Calculated properties

PBE predicts that LiMg2In (space group Fm-3m, No. 225) has a cell volume per atom of 21.1 Å^3/atom.
LDA predicts that Rb2PdF6 (space group Fm-3m) has a cell volume per atom of 15.3 Å^3/atom. As measured, Rb2PdF6 (Fm-3m) has a volume of 17.48 Å³/atom (diffraction).
r2SCAN predicts that half-Heusler lithium zinc phosphide has a cell volume per atom of 15.5 Å^3/atom. Experiment gives it a volume of 16.08 Å³/atom (diffraction).
PBEsol predicts that defect chalcopyrite zinc gallium selenide has a cell volume per atom of 23.5 Å^3/atom.
rev-vdW-DF2 gives AlI5 (space group P63/mcm, No. 193) a cell volume per atom of 42.4 Å^3/atom.
rigid-ion Morse (force field) predicts that CaZnO2 (space group I41/amd, No. 141) has a cell volume per atom of 11.6 Å^3/atom.
rev-vdW-DF2 predicts that NaNbS2 (space group P63/mmc, No. 194) has a cell volume per atom of 18.1 Å^3/atom. In the lab, it shows a volume of 17.81 Å³/atom (diffraction).
PW91 gives rock-salt MgS (space group Fm-3m) a cell volume per atom of 17.9 Å^3/atom. Measurements on MgS (Fm-3m) find a volume of 17.61 Å³/atom (diffraction).
r2SCAN gives Mg2NiZn3 (space group P63/mmc, No. 194) a cell volume per atom of 15.0 Å^3/atom.
r2SCAN+rVV10 gives CsK(ClO4)2 (space group R-3m, No. 166) a cell volume per atom of 16.3 Å^3/atom.
PBE+U predicts that KLaCrO4 (space group Cmme, No. 67) has a cell volume per atom of 14.2 Å^3/atom.
r2SCAN+rVV10 gives Pb2Ge5O12 (space group R-3) a cell volume per atom of 14.5 Å^3/atom.
r2SCAN gives Ca7H12Cl2 (space group P-6, No. 174) a cell volume per atom of 13.1 Å^3/atom.
PET-OMAD-S (machine-learned potential) gives rock-salt lead selenide (ε_biax = +2.25% in the (001) plane) a cell volume per atom of 29.6 Å^3/atom. In the lab, unstrained PbSe (Fm-3m) shows a volume of 28.67 Å³/atom (298 K, diffraction).
r2SCAN+rVV10 gives lead bismuth oxybromide (space group P4/mmm, No. 123) a cell volume per atom of 20.2 Å^3/atom.
r2SCAN predicts that calcium monofluorophosphate (space group P63mc, No. 186) has a cell volume per atom of 14.3 Å^3/atom.